Simulation summary

DFT (LDA) run on ordered Cs0.75Na0.25Cl (space group Pm-3m) finished: mean clamped-ion dielectric constant = 2.626, long-wavelength index of refraction (isotropic average) = 1.620, birefringence (n_e − n_o) = 0.000
DFT (r2SCAN) run on BaAcAl6 (space group Pmm2) finished: atomic volume = 25.2 Å³/atom
DFT (r2SCAN) run on LuRu3B2 (space group P6/mmm) finished: calculated band gap E_g = 0.00 eV [experimental value: band gap 0 eV (a metal, no gap)]
PET-OMat-S+D3(BJ) (machine-learned potential) run on MgB2C2 (space group P-3m1) finished: atomic volume = 7.2 Å³/atom
DFT (PBEsol) run on Hf3B2N2 (space group R-3m) finished: isochoric thermal pressure coefficient γ_V at 300 K calculated with PBEsol = 4.70 MPa/K, absolute value of the average CLTE at 300 K, calculated with PBEsol = 5.9 ppm/K
PET-OMAD-S (machine-learned potential) run on rock salt potassium bromide, 3 GPa finished: bulk elastic modulus = 30 GPa [experimental value: KBr (rocksalt, Fm-3m) at ambient pressure: bulk modulus 14.8 GPa (293 K)]
r²SCAN+rVV10 run on RbCuZrS3 (space group Cmmm) finished: magnetic moment per atom = 0.00 μB/atom
DFT (r2SCAN) run on ZrRuGe (space group P-62m) finished: heat of formation = -0.84 eV/atom